First-principles data

tetragonal lead zirconium titanium oxide (Pb2ZrTiO6) in I4mm by DFT-r2SCAN => refractive indices for light polarised (across c) 2.470, refractive indices for light polarised (along c) 2.419 [lab value: PbZr0.5Ti0.5O3 (alloy, P4mm): refractive index 2.54 (film, ellipsometry at 633 nm)]
trigonal VMnFe intermetallic in P3m1 by DFT-r2SCAN => colour CIELAB (L*) 79, colour CIELAB (a*) 2, colour CIELAB (b*) 1, colour CIELAB (C*) 3
monoclinic GeAs in C2/m, positive charge carriers (holes) by HSE06 with spin–orbit coupling => Seebeck coefficient at 300 K (doping 1e+18 per cm³) 472 μV/K, Seebeck coefficient at 300 K (doping 1e+19 per cm³) 277 μV/K, Seebeck coefficient at 300 K (doping 1e+20 per cm³) 107 μV/K, Seebeck coefficient at 300 K (doping 1e+21 per cm³) 22 μV/K
monoclinic niobium ruthenium sulfide (NbRuS4) in C2/m by r2SCAN+rVV10 => density 4.69 g/cm³, energy above competing phases 77 meV/atom, cohesive energy 5.20 eV/atom
Ag2CoSiTe4 in I-42m, +1.6% biaxial strain in the (001) plane by PBEsol+DMFT => largest lasting moment of a d shell in the paramagnet 1.915 μB, largest instantaneous moment of a d shell 2.015 μB
monoclinic Y4GeAs2Se in P2/m by DFT-r2SCAN => elastic constant (C44) 65.3 GPa, elastic constant (C55) 64.8 GPa, elastic constant (C66) 52.4 GPa, elastic constant (C15) -18.6 GPa, elastic constant (C25) 18.8 GPa, elastic constant (C35) -2.5 GPa
trigonal Ti2Ni4ZnAl intermetallic in P-3m1, same cell size and shape as Hf2Ni4ZnAl by DFT-HSE06 => density of states within about 0.2 eV of the Fermi level 0.626 states/eV per atom, shear modulus (Hill average) 12.07 GPa, Young's modulus (Hill average) 34.89 GPa, elastic constant C11 159.7 GPa, elastic constant C12 104.7 GPa, elastic constant C13 73.05 GPa
In2SiF8 in C2/m by r2SCAN+rVV10 => electrons per atom (filled shells, In 5s) 0.9, band centre from the valence band top (filled shells, In 5s) -3.71 eV, electrons per atom (filled shells, In 5p) 0.7, band centre from the valence band top (filled shells, In 5p) -4.03 eV, electrons per atom (filled shells, Si 3p) 0.6, band centre from the valence band top (filled shells, Si 3p) -6.37 eV
monoclinic lithium lanthanum molybdenum oxide (LiLa2MoO6) in P21/c by r2SCAN+U => rms displacement at 298 K (Li, a) 0.134 Å, rms displacement at 298 K (Li, b) 0.127 Å, rms displacement at 298 K (Li, c) 0.119 Å, rms displacement at 298 K (La, a) 0.084 Å, rms displacement at 298 K (La, b) 0.086 Å, rms displacement at 298 K (La, c) 0.081 Å
rhombohedral nickel scandium tantalum oxide (Ni2ScTaO6) in R3, at a temperature of 600 K by r2SCAN+U => lattice thermal conductivity 4.5 W/(m K), isotopically pure lattice thermal conductivity 4.5 W/(m K), lattice thermal conductivity in 100 nm grains 3.1 W/(m K), lattice thermal diffusivity 1.3 mm²/s, isochoric heat capacity 3.55 MJ/(m³ K), heat capacity weighted anharmonic linewidth percent of frequency 4.2
tetragonal lithium silver oxide (Li3AgO3) in P42/mnm by DFT-r2SCAN => electron effective mass 1.50 m_e
rhombohedral NH4Fe(SO4)2 in R3 by r2SCAN+U+rVV10 => hole mass (in the ab plane) 6.7 m_e, hole mass (along c) 3.9 m_e
orthorhombic YTaN2O in Ima2 by SG4 => hole mass (harmonic mean over directions) 1.572 m_e
trigonal EuSnTeO6 in P312, at a temperature of 600 K by DFT-r2SCAN => lattice thermal conductivity 2.8 W/(m K), isotopically pure lattice thermal conductivity 2.8 W/(m K), lattice thermal conductivity in 100 nm grains 2.3 W/(m K), lattice thermal diffusivity 1.0 mm²/s, isochoric heat capacity 2.68 MJ/(m³ K), heat capacity weighted anharmonic linewidth percent of frequency 4.2
Y2In2SeS5 in Cm by r2SCAN+D3(BJ) => calculated band gap 1.1 eV
tetragonal RaLaCuO2(BO3) in P4bm by DFT-r2SCAN => sizes of spin moments (with spin-orbit coupling, Cu) 0.51 μB
Cu2Cd0.083Mg0.917SiSe4 in Pmn21, randomly substituted solid solution by DFT-HSE06 => calculated band gap with spin-orbit coupling 2.04 eV, calculated gap bowing 0.15 eV
monoclinic strontium molybdenum oxide (Sr3MoO6) in P21/c, (100) in-plane biaxial strain of +2% by DFT-r2SCAN => lattice constant a 5.791 Å, lattice constant b 6.200 Å, lattice constant c 10.38 Å, density 5.009 g/cm³, mean distance to the nearest neighbour 2.097 Å, shortest distance from O to its first shell of neighbours 1.932 Å
rhombohedral rubidium potassium europium chloride (Rb2KEuCl6) in R-3m by r2SCAN+rVV10 => site moments (Eu) 6.10 μB, site moments (Cl) -0.03 μB
hexagonal CaAgBi intermetallic in P-62m by r2SCAN+rVV10 => mean Bader basin volume (Ca) 15.1 Å³, mean Bader basin volume (Ag) 24.5 Å³, mean Bader basin volume (Bi) 38.0 Å³
pyrite-type PbO2, (001) in-plane biaxial strain of -1% by DFT-r2SCAN => energy relative to the unstrained cell 1.999 meV/atom, mean in-plane stress, positive in tension -2.283 GPa
triclinic zinc indium gallium germanide (Zn2In2GaGe) in P1, (001) in-plane biaxial strain of +0.8% by HISS+SOC => density of states within about 0.2 eV of the Fermi level 0.290 states/eV per atom
rhombohedral CaScZn17 intermetallic in R3m by DFT-r2SCAN => calculated band gap 0.0 eV
Mn11Pb2As6 in P4mm by DFT-r2SCAN => formation energy -0.3 eV/atom